## rhombohedral BaCN2 (R-3m), +1% biaxial strain in the (0001) plane, other dimensions held
LC-ωPBE results
calculated min. direct gap: 10.29 eV

## monoclinic InLuCl2Br4 (C2), on the lattice of YLuCl2Br4
B1WC results
calculated min. direct gap: 3.944 eV

## rhombohedral ZnK2GeCl6 (R3), +3% biaxial strain in the (10-10) plane
HSE06 results
calculated min. direct gap: 4.923 eV
strain energy E_s: 1.978 meV atom⁻¹
avg. in-plane stress (+ = tension): 0.312 GPa

## tetragonal ZnCdSe2 (P-4m2), +2% biaxial strain in the (001) plane, other dimensions held
r2SCAN results
calculated min. direct gap: 1.196 eV
experiment: unstrained ZnCdSe2 (alloy, F-43m): band gap = 2.1 eV (experimental value quoted from Adachi's 2009 compilation)

## orthorhombic CdSr2O3 (Imm2), +2.4% biaxial strain in the (001) plane
PBEsol results
calculated min. direct gap: 1.494 eV

## CuGa2AsSe2 (I-4m2)
EV93 results
calculated min. direct gap: 0.255 eV

## cubic ScCs2O6Cl (Fm-3m)
HSE06 results
calculated min. direct gap: 1.842 eV

## tetragonal YLiO2
PBEsol results
calculated min. direct gap: 4.356 eV

## cubic ZnRuLi2C6N6 (Fm-3m)
r2SCAN results
calculated min. direct gap: 3.601 eV

## rhombohedral Ga6InAs6Sb (R3m), at 2 GPa
r2SCAN results
remark: doubtful: the gap is so narrow that the bands may be crossed or inverted
calculated min. direct gap: 0.116 eV

## orthorhombic IrAsTe (Pca21), -2.25% uniaxial strain along [010]
WC results
calculated min. direct gap: 1.188 eV

## orthorhombic CaSr3S4 (Cmmm)
HSE06 results
calculated min. direct gap: 3.445 eV

## cubic Ne (Fm-3m), at 4 GPa
GW (G0W0@HSE06) results
calculated min. direct gap: 20.79 eV
experiment: Ne (fcc, Fm-3m) at ambient pressure: band gap = 21.7 eV

## Bi2O2ClBr, sheet
LDA results
calculated min. direct gap: 3.229 eV

## (010)-oriented orthorhombic SnPb2S3 surface (Pmmn), 12.4 Å film
HISS results
calculated min. direct gap: 2.138 eV

## monoclinic TaNaOCl4 (C2), -2.4% biaxial strain in the (100) plane, other dimensions held
DD-RSH-CAM results
calculated min. direct gap: 5.178 eV

## (110)-oriented monoclinic RuNb2Te4 surface (C2/m), 10.6 Å film
HISS results
remark: doubtful
calculated min. direct gap: 0.741 eV

## trigonal BiSnTe3 (P-31m)
r2SCAN results
calculated min. direct gap: 0.281 eV

## monoclinic CuLiRbAs (P21/m), +3% biaxial strain in the (001) plane, other dimensions held
DSH results
calculated min. direct gap: 2.106 eV

## rhombohedral NbRb3SeTe3 (R3m), -2.4% biaxial strain in the (0001) plane
B1WC results
calculated min. direct gap: 2.023 eV

## phenanthrene (C14H10), at 6 GPa
LDA results
calculated min. direct gap: 2.325 eV

## monoclinic In2Se3S2 (Cm)
HSE06 results
calculated min. direct gap: 2.526 eV
Voigt–Reuss–Hill shear modulus: 15.89 GPa
polycrystalline Young's modulus (Hill): 37.23 GPa
Poisson's ratio (Voigt–Reuss–Hill average): 0.171
polycrystalline longitudinal sound velocity: 2.921 km/s
polycrystalline shear wave velocity: 1.840 km/s

## MgZnO2 (Cm), +1.6% biaxial strain in the (001) plane
PBEsol+D3 results
calculated min. direct gap: 1.883 eV
experiment: MgZnO2 (alloy, P63mc): band gap = 4.5 eV (film)

## monoclinic Si5H10N2Te2 (C2/c), at 6 GPa
r²SCAN+rVV10+SOC results
calculated min. direct gap: 2.184 eV

## trigonal BaPBiO6 (P312), on the lattice of BaVBiO6
r2SCAN results
calculated min. direct gap: 1.255 eV

## ScGaAl2N4 (Pmm2), -1% biaxial strain in the (001) plane
HSE06 results
calculated min. direct gap: 3.798 eV

## CsCoC4O4 (I-4), -0.5% biaxial strain in the (001) plane
HSE06 results
calculated min. direct gap: 5.206 eV

## vacancy-ordered double perovskite PtCs2Cl6
GW (G0W0@PBE) results
calculated min. direct gap: 4.346 eV
experiment: optical gap = 2.16 eV (powder)

## orthorhombic ZnCaSrP2 (Cmc21)
TASK results
calculated min. direct gap: 1.983 eV

## BaS (R3m)
PBEsol results
calculated min. direct gap: 2.339 eV
experiment: BaS (NaCl structure, Fm-3m): smallest direct gap = 3.94 eV (2 K, at X)

## α-CdUO4
HSE06 results
calculated min. direct gap: 3.781 eV
directionally averaged hole effective mass (harmonic mean): 1.512 m_0

## Ba2Ca2P2O (I4/mmm), on the lattice of Ba2Ca2As2O
r2SCAN results
calculated min. direct gap: 0.953 eV